{"formula": "RhTiAs", "sg": "F-43m", "measured": "RhTiAs (Pnma): volume = 14.88 Å³/atom (diffraction)", "xc": "PBEsol", "average volume per atom [Å³/atom]": 16.5}
{"formula": "TaHf2S5Te", "sg": "P3m1", "xc": "rVV10", "average volume per atom [Å³/atom]": 23.0}